| Formula | Symmetry | Case | Method | Remark | Result | experiment |
|---|---|---|---|---|---|---|
| ferroelectric orthorhombic zirconia | - | S atom occupying an O lattice site, 4a (0.13, 0.43, 0.36), allowed μ_i giving the lowest defect ΔH_f | r2SCAN with HSE06 band edges | - | ΔH_f (E_F = E_VBM + E_g/2) 2.21 eV | - |
| BaPd2Pt | R-3m, no. 166 | - | r2SCAN | - | Ba 5p electron count per atom (filled states) 6.0; band center ε_5p − E_F of occupied Ba states -13.18 eV; Pd 4d electron count per atom (filled states) 9.4; band center ε_4d − E_F of occupied Pd states -2.55 eV; Pt 5d electron count per atom (filled states) 9.2; band center ε_5d − E_F of occupied Pt states -2.47 eV | - |
| Cu3PSe3S | Cm | As on Se's site, site 2a at 0.16 0 0.76 | r2SCAN with HSE06 band edges | - | unpaired-electron count n_unp at a net charge of 0 1; unpaired-electron count n_unp at a net charge of -1 0.00 | - |
| Ir7Ni | Fm-3m, no. 225 | - | PBEsol | - | volume 13.8 Å³ per atom | - |
| HfZrO4 | Pc | Sc on Hf's site next to Ta on Hf's site, an ordered alloy | r2SCAN | - | trap level E_t − E_v (+1/0) -0.03 eV; trap level E_t − E_v (0/-1) 4.10 eV | - |
| TbPd2Ga | Pnma | - | r2SCAN | - | reflectance at 450 nm 50 %; reflectance at 550 nm 51 %; reflectance at 633 nm 55 %; reflectance at 650 nm 55 % | - |
| NaLi3TiTeSe3 | P212121, no. 19 | - | r2SCAN+rVV10 | - | density 3.40 g cm⁻³; signed distance to the hull of all other phases (positive above) 35 meV per atom; cohesive energy 3.66 eV atom⁻¹ | - |
| Cs2AgCeCl6 | Fm-3m, no. 225 | - | r2SCAN+U | - | density of states effective mass for electrons 11 m_e; conduction band effective density of states N_c at room temperature 9.2e+20 cm⁻³; E(next same-spin CB) − E(lowest CB) 0.00 eV; ΔE from CBM to opposite-spin CBM 0.88 eV; m*_DOS,h 24 m_e; valence-band effective DOS at room temperature 3e+21 cm⁻³ | - |
| ErCrB4 | Pbam, no. 55 | - | r2SCAN | metallic, and in good metals electrons carry most of the heat | Pugh's ratio B/G 0.97; longitudinal sound velocity 8.15 km s⁻¹; transverse wave speed c_T 5.37 km s⁻¹; average elastic wave velocity v_m 5.88 km s⁻¹; θ_Debye 823 K; κ_L,min 2.3 W m⁻¹ K⁻¹ | - |
| gadolinium disulfide | P21/c, no. 14 | - | r2SCAN shifted to the HSE06 gap | - | calculated absorption onset relative to the band gap 1.17 eV; optical absorption edge at 10 μm⁻¹ (direct transitions only) 2.47 eV; direct absorption coefficient at 589 nm 0.048 per μm; maximum theoretical PV efficiency for a 0.5-micrometer-thick absorber (direct absorption only) 6.8 % | - |
| LiCuPaTe3 | Cmcm, no. 63 | - | HSE06 | - | calculated electronic band gap 0.91 eV | - |
| a-Al0.9Ba0.1O1.05N0.26 deposited on GaN | - | - | r2SCAN with hybrid band edges | a learned potential made the glass; this method failed a lab check: barrier for electrons | conduction band discontinuity (Al0.9Ba0.1O1.05N0.26 minus GaN) 2.415 eV | - |
| niobium gallium carbide | R-3m, no. 166 | - | r2SCAN | - | phonon contribution to the basal-plane electrical resistivity at room temperature 32.66 μΩ-cm; phonon-induced electrical resistivity in the c direction at room temperature 34.81 μΩ-cm; electron-phonon coupling strength λ 0.785; mean free path of electrons at room temperature 4.132 nm | - |
| C20H14I2N4O2 | P-1, no. 2 | - | r2SCAN+SOC | - | spin splitting ΔE_VB 0.00 meV; α (VB spin splitting) 0.00 eV Å; spin splitting of the conduction band 0.00 meV; coefficient α of the linear-in-k spin splitting in the conduction band 0.00 eV Å | - |
| Sc3Au3Sb4 | I-43d, no. 220 | - | r2SCAN | - | first-neighbor distance r(Au–Sb) 2.73 Å; first-neighbor distance r(Sc–Au) 2.95 Å | - |
| CuH | P63mc | - | SevenNet-l3i5+D3(BJ) (machine-learned potential) | - | volume 7.6 Å³ per atom | volume = 8.36 Å³/atom (diffraction) |
| Ca3AgZn3 | C2/m, no. 12 | - | r2SCAN | - | stiffness matrix element C46 1.5 GPa | - |
| La2Cu3InGa4 | P-4m2, no. 115 | - | r2SCAN | - | magnitude of the In quadrupole coupling constant 138 MHz; highest ν_NQR(In) 23.0 MHz | - |
| NiPd2Cu | P4/mmm | - | r2SCAN+SOC | - | spin contribution to the magnetization 0.31 T | - |
| OsTlOCl4 | C2/m, no. 12 | ε_biax = +2% in the (100) plane | HSE06 | - | density of states within about 0.2 eV of the Fermi energy 0.308 states/eV per atom | - |
| B2Al4Sb5As | P3m1, no. 156 | - | PET-OMAD-S (machine-learned potential) | - | bulk modulus B_0 63 GPa | - |
| RbLiNpS3 | Cmcm, no. 63 | - | r2SCAN+rVV10 | - | hull distance 0.0 meV per atom; cohesive energy 4.52 eV atom⁻¹; density 4.71 g cm⁻³; DFT+SOC formation energy -1.748 eV atom⁻¹ | - |
| Sc8CS3 | R-3m, no. 166 | - | r2SCAN | - | stiffness matrix element C11 146 GPa; stiffness matrix element C12 40.0 GPa; stiffness matrix element C13 36.5 GPa; stiffness matrix element C33 133 GPa; stiffness matrix element C44 34.6 GPa; stiffness matrix element C14 7.9 GPa | - |
| MgZn3STe3 | Amm2, no. 38 | - | optPBE-vdW | - | volume 28.6 Å³ per atom | - |